First-principles data

With r2SCAN+rVV10, we obtain for Y4GeTe2S (P2/m) a size of the S NMR quadrupolar coupling CQ of 1.34 MHz and a highest S NQR frequency of 0.731 MHz.

With r2SCAN + spin-orbit coupling, we obtain for Ca8AuP5 (calcium gold phosphide) (I-4) a r²SCAN bandgap including SOC of 1.08 eV.

With r²SCAN, we obtain for In12Sn3Bi intermetallic (P4/mmm) a D(EF) with spin-orbit interaction of 0.46 per eV per atom.

Calculations on Tl3Y2SbSe6 (C2/m) with HSE yield a calculated minimum direct energy gap of 1.67 eV, a calculated electronic band gap Eg with SOC included of 0.88 eV and a calculated smallest same-k valence-to-conduction gap with SOC of 1.53 eV.

With r2SCAN+rVV10, we obtain for CaBi2 (I41/amd) a formation enthalpy of -0.6 eV atom⁻¹.

With r2SCAN+rVV10 shifted to the HSE06 gap, we obtain for C12H10CuN4O4 (P2_1/c) a lowest photon energy with direct absorption coefficient α_dir ≥ 1 μm⁻¹ of 4.40 eV, a calculated E_onset − Eg of 0.90 eV, a lowest photon energy with direct absorption coefficient α_dir ≥ 10 μm⁻¹ of 4.48 eV, a direct absorption coefficient at 589 nm of 0.00 per μm and a η_max of an ideal 0.5 μm thick solar cell (direct transitions only) of 0.1 %.

With r²SCAN, we obtain for SrNi2S3 (strontium nickel sulfide) (P4_12_12) a formation energy relative to the convex hull of 83 meV/atom, a cohesive energy of 4.39 eV atom⁻¹ and a ρ of 4.15 g/cm³.

Calculations on Ac2NiCoO6 (actinium nickel cobalt oxide) (R-3) with r²SCAN yield a Curie point temperature of 276 K, a mean-field transition temperature TMF of 534 K, a θCW of 493 K and a spin wave (SW) bandwidth WSW of 496 meV.

Calculations on BaPdAs (barium palladium arsenide) (P-6m2) with DFT-LDA yield a formation enthalpy of -0.9 eV atom⁻¹.

Calculations on GaAlSe3 (gallium aluminum selenide) (Cmc2_1) with HSE yield a calculated minimum direct energy gap of 2.74 eV and a calculated electronic band gap Eg with SOC included of 2.55 eV.

With r2SCAN+U, we obtain for the (100) surface of BaV3O8 (P21/m) (ending in 2 O over O) a local magnetic moment of the topmost V atoms of 0.01 μB.

With r²SCAN, we obtain for Ti2NiPd intermetallic (Pmm2) a size of the Pd NMR quadrupolar coupling CQ of 19.6 MHz and a highest Pd NQR frequency of 5.66 MHz.

With r2SCAN+rVV10, we obtain for Y6BiSb5 (yttrium bismuth antimonide) (C2/m) an average Bader volume of Y of 16.9 Å³, an average Bader volume of Bi of 43.5 Å³ and an average Bader volume of Sb of 42.5 Å³.

Calculations on RaMgCr2O8 (radium magnesium chromium oxide) (P-3m1) with r²SCAN yield an energy separation between the two highest valence bands of 0.18 eV.

Calculations on NaTmS2 (sodium thulium sulfide) (R-3m) with GW (G0W0@r2SCAN) (remark: 4f levels left out) yield a calculated band gap of 4.1 eV.

With r2SCAN+U, we obtain for Ba2Cu2NiF12 (barium copper nickel fluoride) (P-1) (at 600 K) a lattice contribution to the thermal conductivity parallel to a of 1.2 W/m·K, a phonon thermal conductivity along b of 1.2 W/m·K and a c-axis lattice thermal conductivity of 1.0 W/m·K.

Calculations on CuZn(OH)3Cl (P21/m) with r2SCAN+rVV10 yield an average volume per atom of 11 Å^3/atom.

Calculations on Pt3B2 (platinum boride) (R-3c) with r²SCAN yield a ⟨q_Bader⟩(Pt) of -0.26 e and a ⟨q_Bader⟩(B) of 0.39 e.

Calculations on Sr2CuNi2 (Immm) with GGA-PBEsol yield an electron-phonon resistivity at 300 K of 18 μΩ·cm.

Calculations on SnGaO2F (P4mm) with r²SCAN yield a conduction-band effective mass parallel to the ab plane of 0.38 m_0 and an electron effective mass along c of 1.5 m_0.

With r²SCAN, we obtain for LaNiZn2 intermetallic (R3m) a per-atom electron population of the occupied Zn(3d) states of 9.9 and a band center ε_3d − EF of occupied Zn states of -7.38 eV.

With r²SCAN, we obtain for Hf4Ru3Ir intermetallic (I4/mmm) an optical dielectric constant (real part, 633 nm) of 5.3 and an imaginary relative permittivity (2nk) at 633 nm of 20.

With r²SCAN, we obtain for ScRuPtIn intermetallic (F-43m) an optical dielectric constant (real part, 633 nm) of 2.5 and an imaginary relative permittivity (2nk) at 633 nm of 16.

With HSE, we obtain for CaTi2SnO6 (calcium titanium tin oxide) (Pmc2_1) a calculated minimum direct energy gap of 2.70 eV.

With r²SCAN, we obtain for Sc5Tc2O12 (C2/m) a formation enthalpy of -3.1 eV atom⁻¹.

Calculations on Pd12ZnSb3 (P4/mmm) with r²SCAN yield a C11 of 223 GPa, a C12 of 128 GPa, a C13 of 135 GPa, a C33 of 206 GPa, a C44 of 65.6 GPa and a C66 of 53.8 GPa.

With r²SCAN, we obtain for calcium metavanadate (CaV2O6) (C2/m) (at 300 K) a size of cubic forces relative to harmonic forces in per cent for classical thermal motion of 15, a four-phonon scattering as a percentage of all scattering of heat-carrying phonons of 22 and a tunnelling contribution as a percentage of thermal conductivity of 11.

Calculations on SnCaTeO6 (P-31c) with r²SCAN yield a C11 of 254 GPa, a C12 of 118 GPa, a C13 of 56.7 GPa, a C33 of 110 GPa, a C44 of 47.4 GPa and a C15 of 11.1 GPa.

Measurements on GeSe (Pnma) find a volume of 22.91 Å³/atom (diffraction). With rev-vdW-DF2, we obtain for orthorhombic germanium selenide (no spin) an average volume per atom of 23 Å^3/atom.

Experiment gives AgGaSe2 (I-42d) a band gap of 1.8 eV (chalcopyrite, 298 K). Calculations on chalcopyrite silver gallium selenide with HSE yield a calculated band gap of 1.4 eV.

Calculations on Ba3MgGe2 (barium magnesium germanide) (Ibam) (at 600 K) with r²SCAN yield an upper cut-off frequency enclosing 50% of the integrated spectral thermal conductivity κ(ω) of 26 cm-1 and an upper cut-off frequency enclosing 90% of the integrated spectral thermal conductivity κ(ω) of 72 cm-1.

Calculations on NaLaCd2Te2S2 (R-3m) (bands: r2scan, direction: fastest, kelvin: 300, field: 100, length: 50) with Monte Carlo on r2SCAN's valleys yield a longitudinal electron mobility (∥ E, Monte Carlo) of 170 cm² V⁻¹ s⁻¹.